Computed values

compound  symmetry  theory  result  measured
BaTeSe  Imm2  r2SCAN+rVV10  hull distance 101 meV atom⁻¹; cohesive energy per atom 3.97 eV per atom; density of states at the Fermi energy 0.19 per eV per atom; unrenormalised electronic heat capacity coefficient 1.38 mJ/(mol K²); density ρ 5.40 g cm⁻³; formation energy per atom including spin-orbit coupling -1.493 eV per atom  -
Mg2Ni3Al  R-3m  DFT-r2SCAN  hull distance 6 meV atom⁻¹; cohesive energy per atom 3.83 eV per atom; density of states at the Fermi energy 0.35 per eV per atom; unrenormalised electronic heat capacity coefficient 4.92 mJ/(mol K²); density ρ 5.14 g cm⁻³  -
orthorhombic Mg5TiPd6  Cmmm, no. 65  DFT-r2SCAN  hull distance 5 meV atom⁻¹; cohesive energy per atom 3.84 eV per atom; density of states at the Fermi energy 0.45 per eV per atom; unrenormalised electronic heat capacity coefficient 12.8 mJ/(mol K²); density ρ 7.11 g cm⁻³  -
monoclinic Ag4CuCl7  Cm, no. 8  r2SCAN+U+rVV10  hull distance 31 meV atom⁻¹; density of states at the Fermi energy 0.52 per eV per atom; unrenormalised electronic heat capacity coefficient 14.8 mJ/(mol K²); density ρ 4.98 g cm⁻³  -
monoclinic K3Mn2O8  C2/m, no. 12  r2SCAN+U  hull distance 41 meV atom⁻¹; density of states at the Fermi energy 0.29 per eV per atom; unrenormalised electronic heat capacity coefficient 9.1 mJ/(mol K²); density ρ 2.95 g cm⁻³  -
NiRh2Pt6  C2/m  DFT-r2SCAN  hull distance 24 meV atom⁻¹; cohesive energy per atom 5.55 eV per atom; density of states at the Fermi energy 1.08 per eV per atom; unrenormalised electronic heat capacity coefficient 22.95 mJ/(mol K²); density ρ 18.04 g cm⁻³; formation energy per atom including spin-orbit coupling -0.033 eV per atom  -
VCo2Ga3  P4/mmm  DFT-r2SCAN  hull distance 76 meV atom⁻¹; cohesive energy per atom 3.97 eV per atom; density of states at the Fermi energy 0.32 per eV per atom; unrenormalised electronic heat capacity coefficient 4.50 mJ/(mol K²); density ρ 8.29 g cm⁻³  -
tetragonal Nb2RuIr  P4/mmm, no. 123  DFT-r2SCAN  hull distance 83 meV atom⁻¹; cohesive energy per atom 6.95 eV per atom; density of states at the Fermi energy 1.01 per eV per atom; unrenormalised electronic heat capacity coefficient 9.56 mJ/(mol K²); density ρ 12.56 g cm⁻³; formation energy per atom including spin-orbit coupling -0.379 eV per atom  -
monoclinic Ba3RhCu  P2_1/m, no. 11  DFT-r2SCAN  hull distance 69 meV atom⁻¹; cohesive energy per atom 3.20 eV per atom; density of states at the Fermi energy 0.40 per eV per atom; unrenormalised electronic heat capacity coefficient 4.75 mJ/(mol K²); density ρ 5.20 g cm⁻³  -
orthorhombic ScMoB2  Amm2, no. 38  DFT-r2SCAN  hull distance 53 meV atom⁻¹; cohesive energy per atom 6.13 eV per atom; density of states at the Fermi energy 0.35 per eV per atom; unrenormalised electronic heat capacity coefficient 3.36 mJ/(mol K²); density ρ 5.91 g cm⁻³  -
La12InGe5  Immm  DFT-r2SCAN  hull distance 74 meV atom⁻¹; cohesive energy per atom 4.48 eV per atom; density of states at the Fermi energy 0.83 per eV per atom; unrenormalised electronic heat capacity coefficient 35.3 mJ/(mol K²); density ρ 6.29 g cm⁻³  -
Ca3CuSi3  C2/m  DFT-r2SCAN  hull distance 5 meV atom⁻¹; cohesive energy per atom 3.99 eV per atom; density of states at the Fermi energy 0.23 per eV per atom; unrenormalised electronic heat capacity coefficient 3.85 mJ/(mol K²); density ρ 2.98 g cm⁻³  -
Cs2VI6  R-3m  r2SCAN+U+rVV10  hull distance 51 meV atom⁻¹; density of states at the Fermi energy 1.08 per eV per atom; unrenormalised electronic heat capacity coefficient 22.86 mJ/(mol K²); density ρ 4.90 g cm⁻³; formation energy per atom including spin-orbit coupling -1.051 eV per atom  -
LaCoGa  Pnma  DFT-r2SCAN  hull distance 89 meV atom⁻¹; cohesive energy per atom 4.20 eV per atom; density of states at the Fermi energy 0.59 per eV per atom; unrenormalised electronic heat capacity coefficient 4.20 mJ/(mol K²); density ρ 7.38 g cm⁻³  -
orthorhombic Sc2HfPd3  Cmmm, no. 65  DFT-r2SCAN  hull distance 24 meV atom⁻¹; cohesive energy per atom 5.26 eV per atom; density of states at the Fermi energy 0.73 per eV per atom; unrenormalised electronic heat capacity coefficient 10.26 mJ/(mol K²); density ρ 8.96 g cm⁻³; formation energy per atom including spin-orbit coupling -0.809 eV per atom  -
monoclinic Y6PdP2Se3  C2/m, no. 12  DFT-r2SCAN  hull distance 46 meV atom⁻¹; cohesive energy per atom 5.41 eV per atom; density of states at the Fermi energy 0.48 per eV per atom; unrenormalised electronic heat capacity coefficient 13.6 mJ/(mol K²); density ρ 5.47 g cm⁻³  -
Ca2Mg3Cu  P63/mmc  DFT-r2SCAN  hull distance 56 meV atom⁻¹; cohesive energy per atom 2.27 eV per atom; density of states at the Fermi energy 0.65 per eV per atom; unrenormalised electronic heat capacity coefficient 9.18 mJ/(mol K²); density ρ 2.40 g cm⁻³  -
orthorhombic Sc11In9Ga4  Cmmm, no. 65  DFT-r2SCAN  hull distance 39 meV atom⁻¹; cohesive energy per atom 3.77 eV per atom; density of states at the Fermi energy 0.40 per eV per atom; unrenormalised electronic heat capacity coefficient 22.8 mJ/(mol K²); density ρ 5.90 g cm⁻³  -
rhombohedral Mg2CoZn3  R-3m, no. 166  DFT-r2SCAN  hull distance 0.0 meV atom⁻¹; cohesive energy per atom 2.22 eV per atom; density of states at the Fermi energy 0.36 per eV per atom; unrenormalised electronic heat capacity coefficient 5.10 mJ/(mol K²); density ρ 5.55 g cm⁻³  -
CaCu3Ru4O12  Im-3  DFT-r2SCAN  hull distance 5 meV atom⁻¹; cohesive energy per atom 4.93 eV per atom; density of states at the Fermi energy 0.31 per eV per atom; unrenormalised electronic heat capacity coefficient 14.4 mJ/(mol K²); density ρ 6.75 g cm⁻³  Sommerfeld coefficient = 92 mJ/(mol K²) (above 2 K, from the low-temperature heat capacity, on a polycrystal)
VFeIrPt  Pmmm  DFT-r2SCAN  hull distance 11 meV atom⁻¹; cohesive energy per atom 6.02 eV per atom; density of states at the Fermi energy 0.49 per eV per atom; unrenormalised electronic heat capacity coefficient 4.64 mJ/(mol K²); density ρ 14.91 g cm⁻³; formation energy per atom including spin-orbit coupling -0.478 eV per atom  -
rhombohedral LaScCu2  R-3m, no. 166  DFT-r2SCAN  hull distance 62 meV atom⁻¹; cohesive energy per atom 4.09 eV per atom; density of states at the Fermi energy 0.60 per eV per atom; unrenormalised electronic heat capacity coefficient 5.68 mJ/(mol K²); density ρ 5.91 g cm⁻³  -
monoclinic Ag2Au8Al  C2/m, no. 12  DFT-r2SCAN  hull distance 22 meV atom⁻¹; cohesive energy per atom 3.45 eV per atom; density of states at the Fermi energy 0.27 per eV per atom; unrenormalised electronic heat capacity coefficient 6.9 mJ/(mol K²); density ρ 15.95 g cm⁻³; formation energy per atom including spin-orbit coupling -0.114 eV per atom  -
Sc4Al3Si  Pmm2  DFT-r2SCAN  hull distance 96 meV atom⁻¹; cohesive energy per atom 4.45 eV per atom; density of states at the Fermi energy 0.78 per eV per atom; unrenormalised electronic heat capacity coefficient 14.72 mJ/(mol K²); density ρ 2.94 g cm⁻³  -